Calculated properties

Formula; Symmetry; Case; measured; Method; Result
tetragonal In2Hg3ZnY6; I4mm; -; -; DFT-LDA; electronic DOS in a window of about ±0.4 eV centered on the Fermi energy 0.821 states/eV per atom
orthorhombic Cr2HfN; Immm; -; -; DFT (r2SCAN); "electronic DOS in a window of about ±0.4 eV centered on the Fermi energy 0.787 states/eV per atom; spin polarisation of the electronic states near the Fermi level 3.55 %; maximum site-projected spin moment 3.001 μ_B; ΔE relative to the Cmmm configuration 22.07 meV/atom"
monoclinic Ga3Cu11; Pm; -; -; BEEF-vdW; electronic DOS in a window of about ±0.4 eV centered on the Fermi energy 0.294 states/eV per atom
orthorhombic Al4AgAu3La2; C222; -; -; BEEF-vdW; electronic DOS in a window of about ±0.4 eV centered on the Fermi energy 0.564 states/eV per atom
monoclinic Ir4Co4RhNb3; P2/m; -; -; DFT (PBEsol); electronic DOS in a window of about ±0.4 eV centered on the Fermi energy 0.753 states/eV per atom
hexagonal MoTiW2Te8; P-6m2; +1.5% uniaxial strain along [11-20], other dimensions held; -; rVV10; "electronic DOS in a window of about ±0.4 eV centered on the Fermi energy 0.299 states/eV per atom; energy relative to the unstrained structure 1.790 meV/atom; longitudinal stress in uniaxial tension (+) or compression (−) 1.438 GPa"
TiRh3; Pm-3m; -; -; WC; electronic DOS in a window of about ±0.4 eV centered on the Fermi energy 0.913 states/eV per atom
Zr5Ge4; P63/mcm; neutral Ge vacancy (8-fold site), 36-atom cell; -; hybrid DFT (HSE06); electronic DOS in a window of about ±0.4 eV centered on the Fermi energy 0.406 states/eV per atom
tetragonal ordered TaW0.5Mo0.5; P4/mmm; -; -; DFT (PBEsol); electronic DOS in a window of about ±0.4 eV centered on the Fermi energy 0.732 states/eV per atom
SrPtGa; P-6m2; neutral Ga vacancy, 24-atom cell; -; DFT (r2SCAN); electronic DOS in a window of about ±0.4 eV centered on the Fermi energy 0.563 states/eV per atom
Ba2CoWO6; Fm-3m; -; ordered moment 2 μB (for Co, at 2 K, by neutron diffraction, on a powder); WC; "electronic DOS in a window of about ±0.4 eV centered on the Fermi energy 0.329 states/eV per atom; spin polarisation of the electronic states near the Fermi level -93.89 %; maximum site-projected spin moment 2.558 μ_B"
monoclinic TiZrHfN3; P21/m; -; -; DFT (r2SCAN); "electronic DOS in a window of about ±0.4 eV centered on the Fermi energy 0.344 states/eV per atom; ΔE relative to the P2/m configuration -5.302 meV/atom"
Sc4ZrS; C2/c; -; -; DFT-LDA; electronic DOS in a window of about ±0.4 eV centered on the Fermi energy 1.101 states/eV per atom
ScPt5P; P4/mmm; neutral Sc-on-Pt antisite (11-fold site), 28-atom cell; -; HSEsol; electronic DOS in a window of about ±0.4 eV centered on the Fermi energy 0.230 states/eV per atom
trigonal Zr3Se2Te4; P-3m1; neutral Zr vacancy (V_Zr) (next to 6 Se), 36-atom cell; -; rVV10; electronic DOS in a window of about ±0.4 eV centered on the Fermi energy 0.468 states/eV per atom
cubic SnAl3V12; Fm-3; -; -; DFT (r2SCAN); electronic DOS in a window of about ±0.4 eV centered on the Fermi energy 1.322 states/eV per atom
hexagonal titanium nitride (TiN); P63/mmc; -; -; DFT (PBEsol); electronic DOS in a window of about ±0.4 eV centered on the Fermi energy 0.483 states/eV per atom
tetragonal SnCu4; I4/m; -; -; DFT (r2SCAN); "electronic DOS in a window of about ±0.4 eV centered on the Fermi energy 0.248 states/eV per atom; highest phonon frequency at q = 0 for the cell used in the calculation 205.8 cm-1"
monoclinic Nb5Ta3As3P5; Cm; neutral Nb vacancy (V_Nb) (next to 4 As and 2 P), 32-atom cell; -; DFT (PBEsol); electronic DOS in a window of about ±0.4 eV centered on the Fermi energy 0.439 states/eV per atom
TaNbV3; Cm; -; -; vdW-DF-cx; electronic DOS in a window of about ±0.4 eV centered on the Fermi energy 1.488 states/eV per atom
monoclinic Ga5Mg; C2/m; -; -; DFT-LDA; electronic DOS in a window of about ±0.4 eV centered on the Fermi energy 0.362 states/eV per atom
orthorhombic CdCu2GeSe2Te2; Fmm2; As substituting for Te (As_Te), 1 in 8; -; hybrid DFT (HSE06); electronic DOS in a window of about ±0.4 eV centered on the Fermi energy 0.178 states/eV per atom
HoNi4Au; F-43m; -; -; DFT (r2SCAN); "electronic DOS in a window of about ±0.4 eV centered on the Fermi energy 1.043 states/eV per atom; spin polarisation of the electronic states near the Fermi level -46.69 %; maximum site-projected spin moment 3.836 μ_B"
monoclinic Pb2SnSr3Ba3Ge3; C2; -; -; GAM; electronic DOS in a window of about ±0.4 eV centered on the Fermi energy 0.639 states/eV per atom
trigonal Al3FeLa3Si2; P31m; As substituting for Si (As_Si), 1 in 6; -; r2SCAN+rVV10; electronic DOS in a window of about ±0.4 eV centered on the Fermi energy 0.489 states/eV per atom
monoclinic Ca4TeSBr2; P2/m; -; -; r2SCAN+D3(BJ)-ATM+SOC; electronic DOS in a window of about ±0.4 eV centered on the Fermi energy 0.452 states/eV per atom
HfSb2; P4/nmm; -; -; vdW-DF; electronic DOS in a window of about ±0.4 eV centered on the Fermi energy 0.376 states/eV per atom
tetragonal Pt3Fe; P4/mmm; Nb substituting for Fe (Nb_Fe), 1 in 8; -; DFT (r2SCAN); "electronic DOS in a window of about ±0.4 eV centered on the Fermi energy 0.690 states/eV per atom; spin polarisation of the electronic states near the Fermi level -3.24 %; net spin magnetisation per cell 5.273 μ_B; maximum site-projected spin moment 3.638 μ_B"
orthorhombic W3TaSe8; Imm2; +1.5% uniaxial strain along [100], other dimensions held; -; r2SCAN+D3(BJ); "electronic DOS in a window of about ±0.4 eV centered on the Fermi energy 0.249 states/eV per atom; energy relative to the unstrained structure 2.593 meV/atom; longitudinal stress in uniaxial tension (+) or compression (−) 2.739 GPa"
monoclinic Ir2PtCoGe2Si6; Pm; -3% biaxial strain in the (001) plane, other dimensions held; -; MS-PBEl; electronic DOS in a window of about ±0.4 eV centered on the Fermi energy 0.259 states/eV per atom
tetragonal InZn3Pt4Sr2; P-4m2; neutral Sr-on-Pt antisite (Sr_Pt) (site 1 of 3), 30-atom cell; -; DFT (r2SCAN); electronic DOS in a window of about ±0.4 eV centered on the Fermi energy 0.390 states/eV per atom
KUCuS3; Cmcm; -; -; PBEsol+SOC; "electronic DOS in a window of about ±0.4 eV centered on the Fermi energy 0.878 states/eV per atom; maximum site-projected spin moment 1.622 μ_B; largest absolute orbital contribution to an atom's magnetic moment 2.163 μ_B"